Computed values

Task: estimate the r2SCAN meta-GGA result for the (001) surface of CaPdSn2 [Cmcm] (ending in Sn over CaPd).
Answer: surface energy γ 0.8 J/m2

Q: What does HSE06 hybrid DFT give for Ca4Ta2O9 (calcium tantalum oxide) [P-3c1]?
A: The calculated bandgap energy is 6.3 eV.

Task: estimate the r2SCAN meta-GGA result for Ba3Sr3P3ICl2 [Cm].
Answer: density 3.860 g/cm3, average nearest-neighbor distance 3.112 angstrom, lattice constant a 7.932 angstrom, b-axis length 13.74 angstrom, cell parameter along the c axis 8.069 angstrom and ∠(a, c) of the conventional cell 109.1 degrees

Task: estimate the r2SCAN+U result for Mn6O7F5 [P1].
Answer: mean atomic volume 11 Å³ per atom

Q: What does HSE06 hybrid DFT give for K3ClBr2 [P-3m1] (under 1 GPa pressure)?
A: The calculated bandgap energy is 5.9 eV.

Task: estimate the HSE06 hybrid DFT result for SnTc2F8 (tin technetium fluoride) [C2/m].
Answer: calculated min. direct gap 3.15 eV

Task: estimate the HSE06 hybrid DFT result for H_i in La2Ta3O8S2 [Pnnm].
Answer: (0/+1) level relative to the valence band maximum 0.68 eV, (0/+1) level's depth below the conduction band minimum 1.12 eV, (-1/0) level relative to the valence band maximum 1.23 eV and (-1/0) level's depth below the conduction band minimum 0.57 eV

Q: What does r2SCAN+U give for Ca2VO3 (calcium vanadium oxide) [Immm]?
A: The max. atomic-sphere spin moment ms is 2.25 μ_B.

Q: What does RPBE give for half-Heusler MgPdSb [F-43m] (remark: +4.22 eV on another face)?
A: The carbon adsorption energy calculated with the RPBE functional is 3.63 eV.

Task: estimate the r2SCAN shifted to the HSE06 gap result for intermetallic Cr5Al [Cmmm].
Answer: index of refraction for a-polarized light (589 nm) 3.98, refractive index along the b axis at 589 nm 3.67 and refractive index nc at 589 nm 3.66

Q: What does r2SCAN meta-GGA give for tungsten hemiboride [I4/mcm] (remark: metallic, and in good metals electrons carry most of the heat)?
A: The Pugh ratio (K/G) is 2.07, the longitudinal speed of sound is 5.79 km s⁻¹, the transverse acoustic velocity is 3.14 km s⁻¹, the mean sound velocity vm is 3.50 km s⁻¹, the TD is 452 K and the theoretical minimum κL is 1.3 W/(m·K).
Measurements on it find a Debye temperature of 373 K (calorimetric, low-temperature specific heat).

Q: What does HSE06 hybrid DFT give for intermetallic Ir3Pd5 [P4/mmm]?
A: The calculated bandgap energy is 0.0 eV.

Task: estimate the r2SCAN+rVV10 result for Cu2TiTe3 (copper titanium telluride) [C2/m].
Answer: spectral width of the hyperbolic region 0.00 eV, CIELAB chroma 0.0, CIE 1976 lightness (L*) 71, CIELAB a* 0.00, CIELAB yellow-blue coordinate b* 0.0 and solar-weighted absorptance of a planar surface 58 %

Task: estimate the r2SCAN+rVV10 result for CuOsCl6 [C2/m].
Answer: minimum Os–Cl interatomic distance 2.27 angstrom and minimum Cu–Cl interatomic distance 2.28 angstrom

Task: estimate the r2SCAN meta-GGA result for Mn3Rh2Se8 (manganese rhodium selenide) [C2/m].
Answer: G 24.5 GPa, tensile modulus 62.2 GPa, Poisson's ratio (μ) 0.27, density 5.89 g/cm3, bulk modulus of elasticity 39.8 GPa and universal anisotropy 1.6

Task: estimate the r2SCAN+rVV10 result for Tl3U2NpTe6 (thallium uranium neptunium telluride) [C2/m].
Answer: calculated min. direct gap 0.39 eV

Q: What does a hybrid's calculation of manganese's light (HSE06 ΔSCF on r2SCAN+U's structure, scaled to measurement) give for MgSO4 [I41/amd]?
A: The Mn²⁺ emission energy is 2.55 eV.

Q: What does r2SCAN meta-GGA give for intermetallic Co2NiCu [P21/m] (uniaxial [100] strain of +1.5%)?
A: The total magnetic moment per atom is 1.1 μ_B/atom.

Task: estimate the DFT (PBEsol) result for intermetallic MgAuIn [F-43m].
Answer: K0 74 GPa

Q: What does r2SCAN meta-GGA give for La2Rh4AlGe3 (lanthanum rhodium aluminum germanide) [P-4m2]?
A: The L* value is 75, the a* value is -1, the colour coordinate b* is 1 and the chroma C* is 1.

Q: What does GW (G0W0 from r2SCAN) give for Ti3SnO8 (titanium tin oxide) [P2]?
A: The calculated min. direct gap is 4.37 eV, the quasiparticle residue at the top of the valence band is 0.74, the QP weight at the CBM is 0.75, the calculated SOC-corrected band gap is 4.16 eV and the calculated SOC-corrected minimum direct gap is 4.37 eV.

Task: estimate the r2SCAN meta-GGA result for V4MoMn5 [P4/mmm].
Answer: E_f -0.1 eV atom⁻¹

Task: estimate the r2SCAN meta-GGA result for TaRuRhGe (tantalum ruthenium rhodium germanide) [I-4m2].
Answer: stiffness matrix element C11 301 GPa, stiffness matrix element C12 262 GPa, stiffness matrix element C13 189 GPa, stiffness matrix element C33 400 GPa, stiffness matrix element C44 61.1 GPa and stiffness matrix element C66 173 GPa

Task: estimate the r2SCAN+rVV10 result for the (100) surface of Ba2Si5N8 [Pmn21].
Answer: surface energy γ 2.0 J/m2